Manganese (Mn)'s ionization energy is 717 kJ/mol. In the gas phase, iron (Fe) has an ionization energy of 762 kJ/mol as a free atom. The ionization energy of cobalt (Co) is 760 kJ/mol. The ionization energy of nickel (Ni) is 737 kJ/mol. For copper (Cu), the ionization energy is 745 kJ/mol. For zinc (Zn), the ionization energy is 906 kJ/mol. What is the ionization energy of gallium (Ga)? It is 579 kJ/mol. In the gas phase, germanium (Ge) has an ionization energy of 762 kJ/mol as a free atom. Arsenic (As) has an ionization energy of 944 kJ/mol. What is the ionization energy of selenium (Se)? It is 941 kJ/mol.